First-principles data

* ScAu4Al3 (space group R-3m, #166): DFT (r2SCAN) heat of formation -0.51 eV/atom
* La2Zn2O5 (space group Pnma, #62), (010) face, terminated by half a layer of O, with La beneath, from the bulk band edges: hybrid DFT (HSE06) surface ionization potential (IP) 5.22 eV
* Fe3NiP2 (space group P-62m, #189), (10-11) face: DFT (r2SCAN) work function Φ 4.54 eV
* Pt5AgSe (space group P4/mmm, #123): HISS calculated band gap Eg 0.00 eV
* Ti6AlSb2 (space group P-62m, #189): SevenNet-l3i5 (machine-learned potential) (remark: doubtful: it relaxed to a cell whose proportions differ from the given one's by over 8%) frequency of the lowest Γ-point optical mode (negative values denote imaginary frequencies) 73.16 cm⁻¹
* MgPb2SSe2 (space group P3m1): DFT (r2SCAN) ρ 6.840 g cm⁻³, average distance from each atom to its closest neighbor 2.885 Å, a-axis length 4.123 Å, c 10.37 Å, average distance from the Pb site to its 6 nearest neighbors 3.038 Å
* CuTaO3 (space group Pnma, #62), valence-band holes: HSE06 + spin-orbit coupling (remark: The holes are so heavy that they may hop rather than move in bands, which the calculation assumes) thermoelectric power at 600 K and a carrier density of 1e+18 cm⁻³ 848 μV K⁻¹, thermoelectric power at 600 K and a carrier density of 1e+19 cm⁻³ 650 μV K⁻¹, thermoelectric power at 600 K and a carrier density of 1e+20 cm⁻³ 451 μV K⁻¹, thermoelectric power at 600 K and a carrier density of 1e+21 cm⁻³ 254 μV K⁻¹
* Ag2CdO4 (space group I4_1/a, #88), carbon incorporated on the oxygen sublattice: r2SCAN with HSE06 band edges ZPL for capture of a valence-band hole (initial charge state 0) 1.73 eV, Franck–Condon shift for hole capture at charge 0 0.57 eV, mean phonon energy Eph for capture of a hole by the 0 charge state 45 meV, classical barrier ΔEb for non-radiative hole capture in the 0 charge state 0.59 eV, free-to-bound emission peak (radiative hole capture, initial q = 0) 1.16 eV, emission linewidth at 300 K for hole capture by the 0 charge state 0.45 eV
* Ti5Si4(001) with a tantalum nitride (10-10) (P-6m2) overlayer: r2SCAN+rVV10 work of separation 3.12 J/m^2, shortest film–substrate distance 1.73 Å, V_CPD 1.37 eV
* Y2Co2SnC (space group Immm, #71): DFT (r2SCAN) principal EFG component Vzz at the Y site 4.72 ×10²¹ V/m², (Vxx − Vyy)/Vzz at the Y site 0.36, principal EFG component Vzz at the Co site -2.37 ×10²¹ V/m², (Vxx − Vyy)/Vzz at the Co site 0.47, unsigned quadrupole coupling constant (QCC) of Co 24.0 MHz, highest nuclear quadrupole resonance frequency of cobalt 5.03 MHz
* CsKCoCl4 (space group P21/m): r2SCAN+U+rVV10 shifted to the HSE06 gap optical absorption edge at 1 μm⁻¹ (direct transitions only) 4.68 eV, calculated onset energy in excess of the band gap Eg 0.02 eV, optical absorption edge at 10 μm⁻¹ (direct transitions only) 4.87 eV, direct absorption coefficient at 589 nm 0.00 per μm, ideal solar conversion efficiency of a 0.5 micron thick PV cell without phonon-assisted absorption 0.0 %
* hexagonal close-packed Os: r2SCAN+D3 rigidity modulus μ of the isotropic aggregate 288 GPa, Young's modulus of a randomly oriented polycrystal 710 GPa, Poisson's ratio of a randomly oriented polycrystal 0.231, c11 808 GPa, c12 245 GPa, c13 238 GPa [experimental value: shear modulus 275.2 GPa (single crystal, Hill average of measured single-crystal constants), Young's modulus 675.2 GPa (single crystal, Hill average of measured single-crystal constants), Poisson's ratio 0.25 (hcp), C11 749.5 GPa (single crystal, 300 K), C12 229.9 GPa (single crystal, 300 K), C13 217.8 GPa (single crystal, 300 K)]
* thulium nitride (100) with a cubic cadmium selenide (110) overlayer: r2SCAN+rVV10 work of separation 0.584 J/m^2, shortest film–substrate distance 2.34 Å, interfacial dipole 1.30 eV
* K3La2YO6 (space group C2/m): DFT (r2SCAN) mean atomic volume 17.7 Å3/atom
* HgZnTe2 (space group Pmn21): r2SCAN+rVV10 shifted to the HSE06 gap index of refraction along a at a wavelength of 589 nm 3.65, index of refraction for b-polarized light (589 nm) 3.58, real part of the refractive index for E ∥ c at 589 nm 3.52
* C5H10BrN3O (space group P-1, #2): r2SCAN+rVV10 mean net atomic charge of C from Bader analysis 0.43 e, mean net atomic charge of H from Bader analysis 0.38 e, mean net atomic charge of O from Bader analysis -1.22 e, mean net atomic charge of N from Bader analysis -1.32 e, mean net atomic charge of Br from Bader analysis -0.73 e
* LaCo3Zn2 (space group P6/mmm, #191): DFT (r2SCAN) principal EFG component Vzz at the La site -3.19 ×10²¹ V/m², (Vxx − Vyy)/Vzz at the La site 0.00, unsigned quadrupole coupling constant (QCC) of La 15.9 MHz, highest nuclear quadrupole resonance frequency of lanthanum 3.40 MHz, principal EFG component Vzz at the Co site -2.00 ×10²¹ V/m², (Vxx − Vyy)/Vzz at the Co site 0.30
* ilmenite-type LiAsO3: evGW0@r2SCAN calculated band gap Eg 6.99 eV
* V5Sn (space group Cmmm, #65): DFT (r2SCAN) mean atomic volume 14.6 Å3/atom
* CaNi2O3(O2) (space group Pmmn, #59): r2SCAN+U unsigned quadrupole coupling constant (QCC) of Ni 3.80 MHz, highest nuclear quadrupole resonance frequency of nickel 1.91 MHz
* C16 Zr2Fe: DFT-PBEsol ρ 7.35 g cm⁻³, energy above the convex hull of competing phases 6 meV atom⁻¹, density of states at the Fermi level 0.93 per eV per atom
* Hg2CdSe2S (space group Cmc2_1, #36): DFT (r2SCAN) r2SCAN electron-phonon coupling constant λ at a doping of 0.05 holes per atom 0.156, Allen–Dynes log-average phonon frequency (0.05 holes/atom, r2SCAN) 5.5 meV, superconducting critical temperature Tc at a hole doping of 0.05 per atom (anisotropic theory, r2SCAN) 0.0 K, SC transition temperature (r2SCAN, hole-doped, 0.05 h⁺/atom) 0.0 K
* Hf6Zr3N (space group P63/mcm), (11-21) surface: DFT (r2SCAN) surface formation energy 2.06 J/m^2
* La2(SeO3)3 (space group Pnma, #62): DFT (r2SCAN) mean Bader basin volume V_Bader of La 17.8 Å3, mean Bader basin volume V_Bader of Se 16.4 Å3, mean Bader basin volume V_Bader of O 14.4 Å3
* beta-HfNi3: DFT (r2SCAN) hafnium 5d density of states at the Fermi energy per eV per hafnium atom 0.12, nickel 3d density of states at the Fermi energy per eV per nickel atom 0.20
* Li2MnSiS4 (space group Pna21): DFT (r2SCAN) total magnetic moment per atom 0.00 μB per atom
* MgP4 (space group P21/c), at 600 K: DFT (r2SCAN) phonon thermal conductivity 3.6 W m⁻¹ K⁻¹, lattice thermal conductivity κ_pure of isotopically pure material 3.6 W m⁻¹ K⁻¹, lattice thermal conductivity of a polycrystal with 100 nm grains 2.7 W m⁻¹ K⁻¹, lattice thermal diffusivity 1.8 mm²/s, CV per unit volume 2.00 MJ/(m³ K), mode-heat-capacity-weighted average anharmonic linewidth as a percentage of frequency 2.6
* Mg7OsMo16O56 (space group P1, #1): hybrid DFT (HSE06) total magnetic moment per atom 0.00 μB per atom
* Y3O4Br (space group Cmcm, #63): DFT (r2SCAN) bulk modulus 112 GPa
* ordered In0.875Ga0.125Se (space group P3m1, #156), neutral vacant selenium site (site 8 of 8), 48-atom host supercell, chemical potentials taken from the elemental phases: HSE06+D3(BJ) (remark: doubtful: it includes the strain energy of another functional's geometry) ΔEf 2.82 eV
* Ba2Ni2SnSbGe4 (space group Amm2): PBEsol+DMFT maximum long-time d-shell magnetic moment in the paramagnetic phase 0.027 μ_B, largest unscreened (instantaneous) d-shell local moment 0.969 μ_B, quasiparticle mass enhancement 1/Z 1.084
* K2MnPO3F4 (space group P2_1/c, #14): r2SCAN+U electron effective mass me* along the a direction 38 mₑ